With DFT-r2SCAN, we obtain for Rh4Zn2GaGe (P4/mmm) an electric field gradient V_zz at Rh of 1.24 ×10²¹ V/m², an asymmetry parameter of the electric field gradient at Rh of 0.82, an electric field gradient V_zz at Ga of -0.23 ×10²¹ V/m², an asymmetry parameter of the electric field gradient at Ga of 0.00, a Ga quadrupolar coupling magnitude of 0.953 MHz and a highest ν_NQR(Ga) of 0.477 MHz.
Calculations on Fe2TaIn (Fm-3m) with DFT-r2SCAN yield a compression modulus of 152 GPa.
With r²SCAN+rVV10, we obtain for CuInAt4 (I-4) an energy offset between the first and second valence bands of 0.00 eV.
Calculations on CsEuMnO3 (Cmcm) with r²SCAN+U yield an E_hull of 58 meV per atom and a mass density of 5.48 g/cc.
With r²SCAN+rVV10, we obtain for HfSnS4 (P2/m) a calculated smallest direct gap of 1.10 eV and a calculated band gap including spin-orbit coupling of 0.31 eV.
Calculations on cubic FeSe2 with DFT-r2SCAN yield a modulus of rigidity of 108 GPa, a modulus of elasticity of 251 GPa, a ν of 0.16, a mass density of 7.39 g/cc, a bulk modulus of elasticity of 124 GPa and an A^U of 0.20. In the lab, it shows a density of 7.34 g/cm³ (dzharkenite, pyrite type, from X-ray cell). In the lab, FeSe2 (marcasite-type orthorhombic, Pnnm) shows a bulk modulus of 114.1 GPa (single crystal, 300 K, single-crystal X-ray microdiffraction in diamond anvil cell).
Calculations on CaFeN3 (Cmcm) with DFT-r2SCAN (remark: has imaginary modes; may be too low, without LO-TO splitting) yield a highest lattice vibrational frequency of 1617 cm^-1.
Calculations on TaNb2VSe8 (R3m) with r²SCAN+rVV10 yield a plasma frequency of 1.42 eV, a v_F,rms of 2.26 ×10⁵ m/s, a ρλ of 63.4 ×10⁻¹⁶ Ω m², a minimum plasma frequency of 0.41 eV, an ω_p,max of 1.72 eV and a best-axis ρλ of 43.3 ×10⁻¹⁶ Ω m².
With r²SCAN + spin-orbit coupling, we obtain for ZrCo (Pnma) a μ_orb of Zr (spins ∥ a) of 0.001 μB.
With r²SCAN+U, we obtain for AgPuO4 (C2/m) a calculated bandgap energy of 0.0 eV.
With DFT (LDA), we obtain for Al2BiSbTe4 (P2/m) a lowest optical-branch frequency at the BZ center (negative for an imaginary mode) of 22.58 cm^-1.
Calculations on Sb2Se3 (R-3c) with r²SCAN+rVV10 yield an electric field gradient V_zz at Sb of -4.19 ×10²¹ V/m², an asymmetry parameter of the electric field gradient at Sb of 0.00, a Sb quadrupolar coupling magnitude of 55.0 MHz, a highest ν_NQR(Sb) of 16.5 MHz, an electric field gradient V_zz at Se of -19.5 ×10²¹ V/m² and an asymmetry parameter of the electric field gradient at Se of 0.15.
Calculations on a (112)-oriented EuSi2 surface (I41/amd) (top layer Si, then Eu) with DFT-r2SCAN yield a half the trace of the surface stress tensor (tensile positive) of 1.1 N/m.
Calculations on Ag5Se (P-62m) with DFT-r2SCAN yield a volume-specific absorption cross-section σ_abs/V of a small sphere in H₂O (400–700 nm) of 17 μm²/μm³ and a volume-specific absorption cross-section σ_abs/V of a small sphere in H₂O (700–1350 nm) of 6.3 μm²/μm³.
Calculations on the interface between PtSi and Si(110), with H segregation with r²SCAN with HSE06 band edges (remark: this method failed its lab check) yield an n-type Schottky barrier height of 0.69 eV and a p-type Schottky barrier height of 0.43 eV.
With DFT-HSE06, we obtain for a Sb-on-La antisite defect (SbLa) in LaSbS2Br2 (P21/c) (4e site (0.38, 0.62, 0.26)) (remark: further charges may be stable) a (0/-) CTL above the VBM of 2.20 eV, a (0/-) CTL below the CBM of 0.79 eV, a (-/2-) CTL above the VBM of 2.71 eV and a (-/2-) CTL below the CBM of 0.28 eV.